When a (11-20) surface slab of Ce1 Cu2 Li1 P2 (about 8 Å thick, with Y for the outermost Ce) is calculated with HSE, the ionization energy is 3.98 eV.
We ran r2SCAN+rVV10 on Ga1 In4 S6 in Cc and found that its N_5s(E_F) of In in states/(eV·In atom) is 0.17, its N_5p(E_F) of In in states/(eV·In atom) is 0.056, its N_4s(E_F) of Ga in states/(eV·Ga atom) is 0.002, its N_4p(E_F) of Ga in states/(eV·Ga atom) is 0.014 and its N_3p(E_F) of S in states/(eV·S atom) is 0.082.
We ran r2SCAN shifted to the HSE06 gap on calcium metagermanate in P-1 and found that its RI at 589 nm (vibration direction 50° from b) is 1.75, its n (λ = 589 nm, E at 40° to c) is 1.76 and its real part of the refractive index at 589 nm with the electric field 32° off the a axis is 1.77.
When Sr6AgGa in I4/mmm is calculated with r²SCAN, the plasma frequency ω_p is 1.73 eV, the Fermi velocity v_F (rms) is 3.08 ×10⁵ m/s, the ρ_0 × λ is 56.7 ×10⁻¹⁶ Ω m², the ħω_p,min is 0.79 eV, the Drude plasma energy (maximum over directions) is 2.05 eV and the ρ × λ (best axis) is 42.2 ×10⁻¹⁶ Ω m².
We ran rVV10 on S3 Se3 Sn2 Ti1 in P3m1 (at 2 GPa) (remark: doubtful: the gap is so narrow that the bands may be crossed or inverted) and found that its computed band gap is 0.12 eV.
We ran r2SCAN with HSE06 band edges on F on O's site in GeSiO4 in P3121 (site 6c at 0.13 0.72 0.79) and found that its no-phonon line energy for hole trapping by the defect in charge state 0 is 4.27 eV, its Franck–Condon shift for hole capture at charge 0 is 2.20 eV, its avg. phonon energy (h⁺ capture at q = 0) is 58 meV, its lower-bound estimate of the Huang–Rhys parameter S for hole trapping in charge state 0 is 37.9, its classical NMP hole-capture barrier (initial charge state 0) is 0.49 eV and its luminescence peak if a centre of charge 0 captures a hole radiatively is 2.07 eV.
We ran r²SCAN on In1 Zn1 in P21/m and found that its electronic DOS at the Fermi energy is 0.31 per eV per atom.
When the junction between InPSb (Sb fraction 0.5625) and GaSb, pseudomorphic on GaSb(001) is calculated with HSE06 with spin–orbit coupling, the CBO (GaSb relative to InP0.4375Sb0.5625) is 0.405 eV, the VBO (InP0.4375Sb0.5625 relative to GaSb) is -0.192 eV, the computed band gap E_g of InP0.4375Sb0.5625 is 0.376 eV and the computed band gap E_g of GaSb is 0.589 eV.
We ran GGA-PBEsol on Nb5CN4 in P-6m2 (remark: without LO-TO splitting) and found that its highest phonon wavenumber at q = 0 (without LO–TO splitting) is 687 cm^-1.
We ran r²SCAN on Ti3GaC2 MAX phase and found that its electric field gradient (EFG) V_zz at gallium nuclei is -15.3 ×10²¹ V/m², its asymmetry parameter η of the Ga EFG tensor is 0.00, its size of the Ga NMR quadrupolar coupling C_Q is 63.3 MHz, its highest ν_NQR(Ga) is 31.7 MHz, its electric field gradient (EFG) V_zz at carbon nuclei is 0.43 ×10²¹ V/m² and its asymmetry parameter η of the C EFG tensor is 0.00.
We ran r²SCAN on O6 Ru1 Y2 in P21/c and found that its Néel temperature T_N is 20 K, its magnetic ordering temperature in the mean-field approximation is 31 K, its T_CW is -7.8 K, its magnon bandwidth is 10 meV, its max. magnon speed is 4.3 km s⁻¹ and its slowest magnon speed is 1.9 km s⁻¹.
We ran r²SCAN on YFeCo2 in R-3m (remark: metallic, and in good metals electrons carry most of the heat) and found that its bulk/shear modulus ratio is 2.88, its longitudinal wave speed c_L is 5.05 km s⁻¹, its shear wave velocity is 2.46 km s⁻¹, its mean acoustic wave velocity is 2.76 km s⁻¹, its θ_D is 334 K and its theoretical minimum κ_L is 0.91 W m-1 K-1.
We ran HSE on Ba1 O12 Sr3 Ti4 in P4/mmm and found that its computed band gap including spin-orbit coupling is 3.28 eV. When Ba0.25Sr0.75TiO3 (alloy, Pm-3m) is measured, the band gap is 3.4 eV (film, UV-vis spectrophotometry).
When Ru2 Y4 Zn1 in R-3m is calculated with r²SCAN (remark: metallic, and in good metals electrons carry most of the heat), the bulk/shear modulus ratio is 3.05, the longitudinal wave speed c_L is 4.29 km s⁻¹, the shear wave velocity is 2.05 km s⁻¹, the mean acoustic wave velocity is 2.31 km s⁻¹, the θ_D is 242 K and the theoretical minimum κ_L is 0.58 W m-1 K-1.
We ran r²SCAN on Nd1 Rh3 Si2 in P6/mmm and found that its average Nd Bader charge is 1.68 e, its average Rh Bader charge is -0.92 e and its average Si Bader charge is 0.54 e.
We ran r2SCAN+rVV10 on Ac1 I6 Li2 Rb1 in R-3 and found that its electric field gradient (EFG) V_zz at rubidium nuclei is -2.43 ×10²¹ V/m², its asymmetry parameter η of the Rb EFG tensor is 0.00, its size of the Rb NMR quadrupolar coupling C_Q is 7.83 MHz, its highest ν_NQR(Rb) is 3.92 MHz, its electric field gradient (EFG) V_zz at lithium nuclei is 0.00 ×10²¹ V/m² and its electric field gradient (EFG) V_zz at actinium nuclei is 6.25 ×10²¹ V/m².
We ran r²SCAN on Ca2 Ga3 Pd1 in Cm and found that its rigidity modulus is 34.4 GPa, its Young's modulus is 87.5 GPa, its Poisson's coefficient ν is 0.27, its ρ is 5.30 g cm⁻³, its bulk modulus is 63.0 GPa and its universal anisotropy index (5G_V/G_R + K_V/K_R − 6) is 0.48.
We ran r2SCAN+U on K1 Mn8 O16 in P-1 and found that its plasma frequency ω_p is 0.80 eV, its Fermi velocity v_F (rms) is 1.14 ×10⁵ m/s, its ρ_0 × λ is 91.6 ×10⁻¹⁶ Ω m², its ħω_p,min is 0.30 eV, its Drude plasma energy (maximum over directions) is 1.27 eV and its ρ × λ (best axis) is 36.8 ×10⁻¹⁶ Ω m².
We ran r²SCAN on Ga1 Mo4 Se8 in Imm2 and found that its n(Ga 4s) per atom summed over filled states is 1.1, its n(Ga 4p) per atom summed over filled states is 1.7, its n(Mo 4d) per atom summed over filled states is 5.2 and its n(Se 4p) per atom summed over filled states is 4.3.
We ran r2SCAN+rVV10 on Ba5 P8 in C2/m and found that its enthalpy of formation is -1.02 eV atom⁻¹.
We ran r²SCAN on Ag5 Ir1 in Cmmm and found that its enthalpy of formation is 0.26 eV atom⁻¹.
When Y2Be2GeO7 in P-421m is calculated with r²SCAN, the rigidity modulus is 88.2 GPa, the Young's modulus is 225 GPa, the Poisson's coefficient ν is 0.27, the ρ is 4.83 g cm⁻³, the bulk modulus is 165 GPa and the universal anisotropy index (5G_V/G_R + K_V/K_R − 6) is 0.11.
When amorphous Ti92Pb8 oxide is calculated with r2SCAN+rVV10 (remark: a learned potential made the glass), the mean Born effective charge (BEC) on oxygen atoms is -2.69 e, the mean Born effective charge (BEC) on lead atoms is 3.52 e and the mean Born effective charge (BEC) on titanium atoms is 5.31 e.
When Sr vacancy in SrCaZnP2 in Cmc21 is calculated with r2SCAN with HSE06 band edges, the ε(0/−2) − E_v is 0.20 eV and the E_c − ε(0/−2) is 0.81 eV.